Simulation summary

Calculations on CdCu2O4 (space group I4_1/a, tetragonal) with r2SCAN yield an enthalpy of formation of -0.87 eV/atom.

Calculations on Sc4MgCdS8 (space group F-43m) with PET-OMat-S (machine-learned potential) yield an enthalpy of formation of -1.68 eV/atom.

With r2SCAN, we obtain for KPt2 (space group Fd-3m, cubic) (no spin) an enthalpy of formation of -0.28 eV/atom.

Calculations on TiSeBr (space group P21/m) with r2SCAN+D4 yield an enthalpy of formation of -1.39 eV/atom.

Calculations on Cs2Hg3S4 (space group Ibam, orthorhombic) with r2SCAN+rVV10 yield an enthalpy of formation of -0.75 eV/atom.

With r2SCAN, we obtain for Bi2Ca2O7 (space group P3_121, trigonal) an enthalpy of formation of -1.86 eV/atom.

Calculations on AlIn2Sc3 (space group P4/mmm, tetragonal) with r2SCAN yield an enthalpy of formation of -0.53 eV/atom.

Calculations on Cl5In2LiSr (space group Cmc2_1, orthorhombic) with r2SCAN+rVV10 yield an enthalpy of formation of -1.84 eV/atom.

Calculations on sodium yttrium sulfate (space group P2_1/m, monoclinic) with r2SCAN yield an enthalpy of formation of -2.25 eV/atom.

With SCAN+rVV10, we obtain for ordered In0.5Al0.5S (space group P-1, triclinic) (remark: doubtful: it includes the strain energy of another functional's geometry) an enthalpy of formation of -1.00 eV/atom.

Calculations on B2Gd2GeO8 (space group Pbcn, orthorhombic) with r2SCAN yield an enthalpy of formation of -2.97 eV/atom.

With r2SCAN, we obtain for Ge3MgMn4 (space group Pnma, orthorhombic) an enthalpy of formation of -0.18 eV/atom.

Calculations on orthorhombic zinc tin nitride (space group Pna2_1, orthorhombic) with r2SCAN yield an enthalpy of formation of -0.09 eV/atom.

With r2SCAN, we obtain for Cu5Au7Sn (space group Imm2) an enthalpy of formation of 0.01 eV/atom.

Calculations on PtCuAu2 (space group R3m) with r2SCAN yield an enthalpy of formation of -0.04 eV/atom.

Calculations on Ce2Fe2O5S2 (space group I4/mmm, tetragonal) with r2SCAN yield an enthalpy of formation of -2.32 eV/atom.

With r2SCAN+rVV10, we obtain for AlNaTe4Zn2 (space group I-42m, tetragonal) an enthalpy of formation of -0.61 eV/atom.

Calculations on Al4GeSb2Te (space group I-42m, tetragonal) with r2SCAN+rVV10 yield an enthalpy of formation of -0.24 eV/atom.

With r2SCAN+U, we obtain for CsFeO6Os (space group P312, trigonal) an enthalpy of formation of -1.39 eV/atom.

With r2SCAN+rVV10, we obtain for a random alloy of CuGaTe0.5S1.5 (space group I-42d) an enthalpy of formation of -0.57 eV/atom.

With r2SCAN, we obtain for AgSbSn2 (space group R-3m, rhombohedral) an enthalpy of formation of 0.13 eV/atom.

Calculations on Cs4Ga24RbTh10 (space group Pmm2, orthorhombic) with r2SCAN+rVV10 yield an enthalpy of formation of -0.58 eV/atom.

As measured, Co2Zr (Fd-3m) has a formation enthalpy of -107 kJ/mol (298 K, direct synthesis calorimetry). Calculations on cubic Laves phase Co2Zr with r2SCAN yield an enthalpy of formation of -0.21 eV/atom.

Calculations on AlN5Sr3W (space group C2/c, monoclinic) with r2SCAN yield an enthalpy of formation of -1.22 eV/atom.

With r2SCAN, we obtain for AlCo2W (space group P4/mmm, tetragonal) an enthalpy of formation of -0.21 eV/atom.

Calculations on ZrMnAu2 (space group P63/mmc) with r2SCAN yield an enthalpy of formation of -0.44 eV/atom.

With r2SCAN, we obtain for In4PdRh3 (space group R-3m, rhombohedral) an enthalpy of formation of -0.51 eV/atom.

Calculations on Ga7PSb6 (space group I-4m2, tetragonal) with r2SCAN yield an enthalpy of formation of -0.24 eV/atom.

With r2SCAN+rVV10, we obtain for GaGeKS4 (space group P2_1, monoclinic) an enthalpy of formation of -0.91 eV/atom.

Calculations on ScWO3(OH)3 (space group P63) with r2SCAN+rVV10 yield an enthalpy of formation of -2.16 eV/atom.

Calculations on Co4Ge6La (space group I-42m, tetragonal) with r2SCAN yield an enthalpy of formation of -0.26 eV/atom.

With r2SCAN, we obtain for ScZrTi2P2 (space group I4mm) an enthalpy of formation of -1.26 eV/atom.